By experiment, one obtains for Er(OH)3 (hexagonal, P63/m, 14 atoms per cell) a unit cell volume of 118 Å³.

By experiment, one obtains for GdB2 (hexagonal, P6/mmm, Z = 1) a unit cell volume of 38 Å³.

By experiment, one obtains for Sr8Ga7 (P213, 60 atoms per cell, diffraction) a unit cell volume of 1950 Å³.

Measurements on NaPb3 (Pm-3m, 4 atoms per cell, diffraction) yield a unit cell volume of 116 Å³.

By experiment, one obtains for Y3Al5O12 (Ia-3d, 160 atoms per cell, diffraction) a unit cell volume of 1730 Å³.

Measurements on La2MgCu2 (P4/mbm, 10 atoms per cell, diffraction) yield a unit cell volume of 249 Å³.

By experiment, one obtains for MgP2H12O12 (P-1, 54 atoms per cell, 300 K, diffraction) a unit cell volume of 485 Å³.

Measurements on V4Zn5 (I4/mmm, 18 atoms per cell, diffraction) yield a unit cell volume of 256 Å³.

By experiment, one obtains for FeAs2 (Pnnm, Z = 2, diffraction) a unit cell volume of 91 Å³.

By experiment, one obtains for BaZrS3 (Pnma, Z = 4, single crystal, 296 K, single-crystal X-ray diffraction) a unit cell volume of 497 Å³.

Measurements on NaSnAu (Pnma, 12 atoms per cell, diffraction) yield a unit cell volume of 274 Å³.

By experiment, one obtains for BiAuCl6 (P-1, 32 atoms per cell, diffraction) a unit cell volume of 867 Å³.

Measurements on Cs2MnTe2 (Ibam, Z = 4, crystal structure determination) yield a unit cell volume of 864 Å³.

By experiment, one obtains for BaBiO3 (Fm-3m, Z = 8, diffraction) a unit cell volume of 676 Å³.

By experiment, one obtains for MnAl (CsCl type, Pm-3m, 2 atoms per cell) a unit cell volume of 26 Å³.

Measurements on LaAu2Ge2 (ThCr2Si2-type tetragonal, I4/mmm, 10 atoms per cell, 300 K, powder XRD) yield a unit cell volume of 204 Å³.